DFT results

Q: What does r2SCAN meta-GGA give for primitive tetragonal DyRh₄B₄ (remark: metallic, and in good metals electrons carry most of the heat)?
A: The K/μ is 2.39, the longitudinal wave velocity is 6.23 km/s, the transverse acoustic velocity is 3.23 km/s, the Debye-averaged speed of sound is 3.62 km/s, the θ_Debye is 476 K and the κL,min is 1.4 W/(m K).

Q: What does r2SCAN meta-GGA give for Mg₂GeS₄ [#121] (absolute temperature 600 K)?
A: The phonon thermal conductivity is 3.1 W/(m K), the phonon thermal conductivity of the isotopically pure crystal is 3.2 W/(m K), the lattice thermal conductivity κL for 100 nm grains is 2.4 W/(m K), the lattice thermal diffusivity αL is 1.9 mm²/s, the CV per unit volume is 1.66 MJ/(m³ K) and the heat-capacity-weighted anharmonic linewidth (% of frequency) is 3.0.

Task: estimate the HSE06 hybrid DFT result for paratellurite (tellurium dioxide).
Answer: calculated energy gap 4.15 eV
Measurements on TeO2 (P41212) find an optical gap of 3.75 eV (α).

Task: estimate the DD-PBE0 result for a Pd substitutional on Li in rubidium lithium molybdate [#9] (on 1 of 4 sublattice sites).
Answer: calculated E_LUMO − E_HOMO 5.218 eV, total spin magnetic moment of the cell 1 μB and maximum spin magnetic moment on a single atom 0.717 μB

Task: estimate the HSE06 hybrid DFT result for Ta3W5 [Im-3m].
Answer: incompressibility 284 GPa

Q: What does GW (G0W0 from PBE) give for rock-salt rubidium hydride [#225]?
A: The calculated energy gap is 5.12 eV.
In experiments on it, the optical gap is 4.91 eV (at an unstated temperature, by optical transmission).

Task: estimate the r2SCAN meta-GGA result for Ag₂Ga₃ [#164].
Answer: ΔEf 0.12 eV/atom

Task: estimate the r2SCAN shifted to the HSE06 gap result for LaHfTaO₆ [#163].
Answer: ordinary index no at 589 nm (E ⊥ c) 2.05 and c-axis refractive index at 589 nm 1.97

Task: estimate the phonons at Γ and the response to a field (r2SCAN) result for Cu2InAlTeS3 [P1].
Answer: static relative permittivity supplied to AMSET 10.5 and effective energy of the polar optical phonons 34 meV

Q: What does r2SCAN+rVV10 give for LaHf₄Se₈ [#166]?
A: The bare conduction-electron plasma energy Ep is 3.33 eV, the lowest unscreened intraband plasma energy over electric-field directions is 1.39 eV, the lowest volume plasmon energy Ep is 1.47 eV, the transparency bandwidth above the plasmon resonance is 0.55 eV, the solar energy absorption of an opaque layer is 62 % and the daylight transmittance of a 10 nm film is 48 %.

Q: What does r2SCAN meta-GGA give for PbY₂ZrO₆ [#5]?
A: The ΔEf is -3.23 eV/atom.

Task: estimate the r2SCAN meta-GGA result for FeCuSb₂ [#164].
Answer: imaginary dielectric function ε2 (interband only) at 3 eV 13 and imaginary dielectric function ε2 (interband only) at 5 eV 7.4

Task: estimate the r2SCAN meta-GGA result for RbFeNpN₃ [#2].
Answer: me* (DOS) 4.8 m_0, effective density of states for electrons at T = 300 K 2.7e+20 per cm³, energy distance to the next-lowest conduction band with the same spin orientation 0.02 eV, hole effective mass mh* 3.1 m_0, mh* (DOS) 4.4 m_0 and effective density of states at the valence band edge at 300 K 2.3e+20 per cm³

Q: What does r2SCAN meta-GGA give for Sc₂HfZrAs₄ [#10]?
A: The incompressibility is 109 GPa.

Task: estimate the DFT (PBEsol) result for Y₄In₂O₉ [#8].
Answer: mean high-frequency relative permittivity 4.800 and directionally averaged long-wavelength refractive index 2.191

Q: What does r2SCAN meta-GGA give for a (0001)-oriented ErCuIn surface [#189] (top layer Er₃Cu, then Cu₂In₃)?
A: The vacuum work function is 3.26 eV.

Q: What does r2SCAN meta-GGA give for Ni2SbTe3 [C2/m] (remark: metallic, and in good metals electrons carry most of the heat)?
A: The K/μ is 2.32, the longitudinal wave velocity is 3.02 km/s, the transverse acoustic velocity is 1.58 km/s, the Debye-averaged speed of sound is 1.77 km/s, the θ_Debye is 185 K and the κL,min is 0.43 W/(m K).

Task: estimate the r2SCAN+rVV10 result for In3OCl7 [P3m1].
Answer: me* (DOS) 0.40 m_0, effective density of states for electrons at T = 300 K 6.3e+18 per cm³, energy distance from the lowest conduction band to the next 1.17 eV, hole effective mass mh* 8.7 m_0, mh* (DOS) 21 m_0 and effective density of states at the valence band edge at 300 K 2.4e+21 per cm³

Task: estimate the r2SCAN + SOC result for Ba2MgAs2 [Cmc21].
Answer: spin-orbit splitting energy Δ0 of the valence band 0.18 eV, valence-band spin-splitting energy 0.00 meV, VB spin-splitting coefficient α 0.23 eV Å, CB spin splitting 0.00 meV and coefficient α of the linear-in-k spin splitting in the conduction band 0.06 eV Å

Task: estimate the r2SCAN meta-GGA result for Pd5AuGe [P4/mmm].
Answer: ρλ figure of merit along the worst transport axis 15.4 ×10⁻¹⁶ Ω m²

Task: estimate the HSE06 hybrid DFT result for F on O's site in SnO [Pmn21].
Answer: (+/-) charge transition level above the VBM 1.82 eV and (+/-) charge transition level below the CBM 0.26 eV

Q: What does r2SCAN meta-GGA give for the (001) surface of MnCoC [P21/c]?
A: The surface energy γ is 1.64 J/m².

Q: What does r2SCAN meta-GGA give for CaAu₂GaAl [#129]?
A: The mean Bader charge on calcium atoms is 1.45 e, the mean Bader charge on gold atoms is -1.73 e, the mean Bader charge on gallium atoms is 0.33 e and the mean Bader charge on aluminum atoms is 1.66 e.

Task: estimate the r2SCAN+D3(BJ) result for WV₂S₂Se₄ [#8].
Answer: theoretical density 6.359 g/cm³, average distance from each atom to its closest neighbor 2.432 Å, cell parameter a 15.67 Å, lattice constant b 3.263 Å, c-axis length 7.304 Å and β (conventional cell) 111.4 °

Q: What does r2SCAN meta-GGA give for Sr₄PbPt₄O₁₁ [#2]?
A: The C24 is -7.7 GPa, the C25 is -1.6 GPa, the C26 is -4.8 GPa, the C34 is 1.9 GPa, the C35 is -5.8 GPa and the C36 is -0.1 GPa.

Task: estimate the r2SCAN meta-GGA result for Zr₃Pt₁₂Al [#123].
Answer: real part of the dielectric function at 633 nm 10 and Im(ε) at 633 nm 39

Q: What does r2SCAN+rVV10 give for CsPH₂Cl₈ [#2]?
A: The mean Bader charge on cesium atoms is 0.88 e, the mean Bader charge on phosphorus atoms is 2.10 e, the mean Bader charge on hydrogen atoms is 0.37 e and the mean Bader charge on chlorine atoms is -0.47 e.

Task: estimate the r2SCAN+rVV10 result for ZnAs₂F₈ [#15].
Answer: exfoliation energy 15.9 meV/Å^2, energy cost per atom of exfoliating a layer 42 meV atom⁻¹, single-layer ionisation potential 7.58 eV, monolayer EA 2.01 eV and monolayer thickness between outermost atomic centers 2.80 Å

Q: What does SOGGA give for LiBa₂TiO₆ [#225] (remark: doubtful)?
A: The Voigt–Reuss–Hill shear modulus is 30.41 GPa, the VRH-averaged elastic modulus E is 82.13 GPa, the elastic constant C11 is 135.4 GPa, the elastic constant C12 is 69.45 GPa, the elastic constant C44 is 28.82 GPa and the Poisson's ratio (Voigt–Reuss–Hill average) is 0.350.

Task: estimate the r2SCAN meta-GGA result for K₂LaNb₆Cl₁₈ [#148].
Answer: me* (DOS) 15 m_0, effective density of states for electrons at T = 300 K 1.4e+21 per cm³, energy distance to the next-lowest conduction band with the same spin orientation 0.00 eV, separation between the spin-up and spin-down conduction band minima 0.03 eV, hole effective mass mh* 28 m_0 and mh* (DOS) 9.8 m_0

Q: What does rev-vdW-DF2 give for ZrTiSe₃Te [#8] ((100) plane strained biaxially by -2%)?
A: The calculated energy gap is 0.00 eV.

Task: estimate the r2SCAN meta-GGA result for a (0 0 1)-oriented Mn₂CoGe surface [#44] (top layer MnCo, then MnGe and, on the other side, top layer MnGe, then MnCo).
Answer: surface energy γ̄ (mean of top and bottom surfaces) 1.50 J/m² and half the trace of the mean surface stress tensor (tensile positive) 1.1 N/m